DFT results

Calculations on orthorhombic ordered Ba₂.₅Sr₀.₅As₂ (Immm) with r2SCAN+rVV10 yield an elastic constant C11 of 52.5 GPa, an elastic constant C12 of 18.9 GPa, an elastic constant C13 of 18.7 GPa, an elastic constant C22 of 53.4 GPa, an elastic constant C23 of 17.4 GPa and an elastic constant C33 of 44.6 GPa.
Calculations on Cr on Sn's site in Pt2SnS6 (C2/m) (in the growth that favours it most) with r2SCAN+rVV10 with HSE06 band edges (remark: further charges may be stable) yield a defect formation energy ΔHD,q (q = -1, EF = EV) of 1.42 eV.
With r2SCAN meta-GGA, we obtain for orthorhombic CaPtAg intermetallic (Cmcm) a worst-axis resistivity scaling figure of merit ρ0 × λ of 26.8 ×10⁻¹⁶ Ω m².
Calculations on a carbon atom occupying an arsenic lattice site in cubic tantalum ruthenium arsenide (TaRuAs) (F-43m) (in the growth that favours it most) with r2SCAN with HSE06 band edges (remark: further charges may be stable) yield a defect formation energy ΔHD,q (q = 0, EF = EV) of 5.57 eV and a defect formation energy ΔHD,q (q = -1, EF = EV) of 5.90 eV.
Calculations on tetragonal potassium silver selenide (KAgSe) (P4/nmm) with r2SCAN+D3(BJ) yield a mean atomic volume of 25.2 Å^3/atom. As measured, it has a volume of 25.84 Å³/atom (diffraction).
With r2SCAN+U, we obtain for stibivanite (VSb₂O₅) (C2/c) (at 600 K) a lattice thermal conductivity along the a axis within a single 100 nm grain of 1.2 W/(m·K), a lattice thermal conductivity along the b axis within a single 100 nm grain of 0.61 W/(m·K) and a κL ∥ c (within one 100 nm grain) of 2.2 W/(m·K).
Calculations on monoclinic Ba₆RhSn₂ intermetallic (P2₁/c) with r2SCAN meta-GGA yield a dNN(Ba–Rh) of 2.97 Å and a dNN(Ba–Sn) of 3.52 Å.
Calculations on tetragonal Sc₃RhGa₂ intermetallic (P4/mmm) with r2SCAN meta-GGA yield a main component Vzz of the EFG tensor at Rh of -2.08 ×10²¹ V/m², a ηQ(Rh) of 0.00, a main component Vzz of the EFG tensor at Ga of -0.45 ×10²¹ V/m², a ηQ(Ga) of 0.00, a magnitude of CQ(Ga) of 1.88 MHz and a highest zero-field quadrupole resonance frequency of the Ga nuclei of 0.939 MHz.